First-principles data

We ran DFT (r2SCAN) on PbSi₂O₅ (space group #14) and found that its theoretical bandgap energy is 4.11 eV.

We ran phonons at Γ and the response to a field (r2SCAN) on Sr₇Sn₂Bi₂ (space group #166) (temperature: 900, bands: hse06, carriers: holes, doping: 19) and found that its static dielectric constant used in AMSET is 15.1 and its polar phonon effective energy ħω_eff is 15 meV.

We ran hybrid DFT (HSE06) on sulfur-site nitrogen in SnGeS₃ (space group #14) (atomic position 4e: 0.05, 0.68, 0.92) (remark: further charges may be stable) and found that its ε(1-/0) − E_v is 0.09 eV and its E_c − ε(1-/0) is 2.08 eV.

We ran r2SCAN+U on AcCr4Am3O12 (space group Pm) and found that its size of the spin moment per chromium atom with spin-orbit interaction included is 2.35 μB, its size of the spin moment per americium atom with spin-orbit interaction included is 5.30 μB and its net spin magnetic moment including spin–orbit interaction is 17.50 μB per formula unit.

When C₂₈H₁₈N₂O₂ (space group #14) (external pressure of 1.5 GPa) is calculated with r2SCAN+D3(BJ), the V/N is 8.5 Å³/atom. Experimentally, C28H18N2O2 (P21/c) at ambient pressure has a volume of 9.75 Å³/atom (296 K, diffraction).

When a (111)-oriented surface of Er₄WN₄ (space group #129) is calculated with DFT (r2SCAN), the surface formation energy is 1.50 J/m^2.

When CoZrF₆ (space group #166) is calculated with r2SCAN+U, the calculated density is 3.32 g/cm^3.

When Pm3̄m KMgF₃(100) deposited on Pm3̄m BaSnO₃(100) is calculated with r2SCAN+rVV10, the W_sep is 2.03 J/m^2, the closest atomic contact across the interface is 1.97 Å and the interface dipole (ID) is 0.876 eV.

We ran DFT (r2SCAN) on MgIrSi₂ (space group #63) and found that its N(E_F) with SOC is 0.27 per eV per atom and its atomisation energy per atom including spin-orbit effects is 4.90 eV/atom.

When amorphous aluminum lanthanum niobium oxide (La/(Al+La+Nb) = 0.29, Nb/(Al+La+Nb) = 0.16) is calculated with r2SCAN+rVV10 (remark: a learned potential made the glass), the Cahill-Watson-Pohl minimum thermal conductivity at T = 300 K is 1.0 W m-1 K-1, the high-temperature k_min from the Cahill model is 1.1 W m-1 K-1, the v_L is 5.55 km/s and the transverse sound speed c_T is 2.89 km/s.

When SrHfSe₃ (space group #38) (fixed BaHfSe₃ cell) is calculated with DFT (r2SCAN), the energy at which optical absorption first reaches 10 per micrometre is 1.768 eV, the 589 nm reflectivity is 34.26 %, the refractive index at 589 nm is 3.671, the k (589 nm) is 0.719, the refractive index at 193 nm is 2.231 and the k (193 nm) is 1.437.

We ran DFT (PBEsol) on zinc-blende InP (strained +1.8% in shear between [001] and [110]) and found that its frequency of the lowest Γ-point optical mode (negative values denote imaginary frequencies) is 293.7 1/cm.

We ran DFT (r2SCAN) on Mn₆FeCo (space group #123) and found that its real dielectric function ε_1(633 nm) is 4.4 and its optical dielectric constant (imaginary part, 633 nm) is 29.

When a neutral ruthenium vacancy (13-fold site) in NbRu₃Ge₂ (space group #123) (supercell of 24 atoms) is calculated with LAK, the DOS near E_F (about ±0.4 eV) is 0.569 states/eV per atom.

When CaMnSb₂ (space group #129) (under biaxial strain of +3% in the (001) plane) is calculated with AM05, the total magnetic moment per atom is 0.00 μB per atom.

We ran r2SCAN+rVV10 and r2SCAN on K₃OBr (space group #221) and found that its electron Fröhlich coupling constant is 4.00, its electron polaron binding energy is 114 meV, its electron-polaron mass m_pol is 0.97 m0, its hole Fröhlich parameter α_h is 8.94 and its mean longitudinal optical phonon energy is 27 meV.

When Tl₂VI₄Br₂ (space group #12) is calculated with r2SCAN+U+rVV10, the density-of-states mass of conduction electrons is 3.1 m0, the effective conduction band density of states (300 K) is 1.4e+20 cm^-3, the CB1–CB2 separation within the CBM spin channel is 0.00 eV, the absolute energy difference between the majority- and minority-spin conduction band edges is 1.22 eV, the effective mass of holes is 1.2 m0 and the density of states effective mass of holes is 1.9 m0.

We ran r2SCAN+rVV10 on Fr₂RbBr₃ (space group #164) and found that its average electron effective mass is 0.36 m0.

We ran RPA+ on HSE06's orbitals on interstitial carbon (Cᵢ) diffusion in tetragonal SrTiO₃ (net charge +4) (remark: r2SCAN's value in the smaller cell, where this and the later corrections are taken, differs from the larger cell's by 0.23 eV; this method missed its lab check) and found that its barrier to long-range migration in 3D is 2.20 eV.

When GdNpRu₂ (space group #123) is calculated with DFT (r2SCAN), the bare conduction-electron plasma energy E_p is 4.76 eV, the minimum unscreened plasma energy over polarizations is 4.30 eV, the lowest plasmon energy is 12.10 eV, the −ε′/ε″ (633 nm) is 0.14, the solar energy absorption of an opaque layer is 39 % and the T_lum (film thickness 10 nm) is 21 %.

When the (001) surface of CeRh2P2 (space group P4/nmm) (ending in half a plane of P over Ce) is calculated with DFT (r2SCAN), the work function is 3.99 eV.

We ran r2SCAN+rVV10 on Im-3m V(100) on R-3m AgScO2(01-12) (remark: this method failed a lab check: work of separation) and found that its W_sep is 2.56 J/m^2.

We ran AM05 on Mg₃HgS₄ (space group #65) (strained +5.4% in shear between [100] and [010]) and found that its strain-induced change in total energy is 6.889 meV/atom and its shear stress is 2.203 GPa.

When Y3PdZn3 (space group Imm2) is calculated with DFT (r2SCAN), the Y 4d projected DOS at the Fermi level (states/eV per Y atom) is 1.15, the Pd 4d projected DOS at the Fermi level (states/eV per Pd atom) is 0.13 and the Zn 3d projected DOS at the Fermi level (states/eV per Zn atom) is 0.011.